Calculated properties

Within r²SCAN+rVV10, NbLi₂I₆ in R3̄, no. 148 is found to have a ΔE_hull of 11 meV atom⁻¹, an atomization energy per atom of 3.00 eV per atom, a calculated density of 4.86 g/cm3 and a ΔHf (incl. SOC) of -0.902 eV per atom.
V₂InO₆ in C2, no. 5 was studied in r²SCAN+U, where its ΔE_hull equals 57 meV atom⁻¹ and its calculated density equals 5.35 g/cm3.
Within r²SCAN, genthelvite (Be₃Zn₄Si₃O₁₂S) is found to have a ΔE_hull of 0.0 meV atom⁻¹, an atomization energy per atom of 5.49 eV per atom and a calculated density of 3.73 g/cm3. As measured, it has a density of 3.66 g/cm³ (genthelvite).
Within r²SCAN+U, clinopyroxene CoSrGe₂O₆ (remark: One compound that might be among its lowest competing phases, Co29Ge13O56 (from the Materials Project, space group R3, with 98 atoms in its primitive cell), went uncalculated, so the energy above the hull may be too low) is found to have a ΔE_hull of 0.0 meV atom⁻¹.
Within r²SCAN+rVV10, C12H13CdCl2N5 in P-1 is found to have a ΔE_hull of 217 meV atom⁻¹, an atomization energy per atom of 4.71 eV per atom and a calculated density of 1.97 g/cm3.
PuBr₂F in P6₃/mmc, no. 194 was studied in r²SCAN+rVV10, where its ΔE_hull equals 0.0 meV atom⁻¹, its atomization energy per atom equals 4.59 eV per atom, its calculated density equals 6.90 g/cm3 and its ΔHf (incl. SOC) equals -2.676 eV per atom.
La4Al2O9 in P21/c was studied in r²SCAN, where its ΔE_hull equals 12 meV atom⁻¹, its atomization energy per atom equals 6.86 eV per atom and its calculated density equals 5.28 g/cm3.
Within r²SCAN+U, Ni₃Ba₂F₁₀ in C2/m, no. 12 is found to have a ΔE_hull of 0.0 meV atom⁻¹ and a calculated density of 5.31 g/cm3.
Within r²SCAN+rVV10, ordered Cs₀.₅Na₀.₅GeBr₃ in C2/c, no. 15 is found to have a ΔE_hull of 58 meV atom⁻¹, an atomization energy per atom of 2.98 eV per atom and a calculated density of 3.77 g/cm3.
BaAlBO₃F₂ in P6̄2c, no. 190 was studied in r²SCAN, where its ΔE_hull equals 0.0 meV atom⁻¹, its atomization energy per atom equals 6.21 eV per atom and its calculated density equals 4.47 g/cm3.
Within r²SCAN, VRuSrO₆ in P3, no. 143 is found to have a ΔE_hull of 63 meV atom⁻¹, an atomization energy per atom of 5.50 eV per atom and a calculated density of 4.64 g/cm3.
Within r²SCAN, TmNaP₂O₇ in C2, no. 5 (remark: 4f levels left out) is found to have a ΔE_hull of 18 meV atom⁻¹ and a calculated density of 4.36 g/cm3.
BaV13O18 in P1 was studied in r²SCAN+U, where its ΔE_hull equals 2 meV atom⁻¹ and its calculated density equals 5.22 g/cm3.
Ta₂Cu₃Li₃S₈ in I222, no. 23 was studied in r²SCAN, where its ΔE_hull equals 35 meV atom⁻¹, its atomization energy per atom equals 4.52 eV per atom, its calculated density equals 3.92 g/cm3 and its ΔHf (incl. SOC) equals -1.018 eV per atom.
AlCeRbS₄ in P2₁/m, no. 11 was studied in r²SCAN+rVV10, where its ΔE_hull equals 71 meV atom⁻¹, its atomization energy per atom equals 4.73 eV per atom and its calculated density equals 3.50 g/cm3.
Within r²SCAN+U, PaMnCu₂O₆ in P1, no. 1 is found to have a ΔE_hull of 133 meV atom⁻¹, a calculated density of 7.25 g/cm3 and a ΔHf (incl. SOC) of -2.106 eV per atom.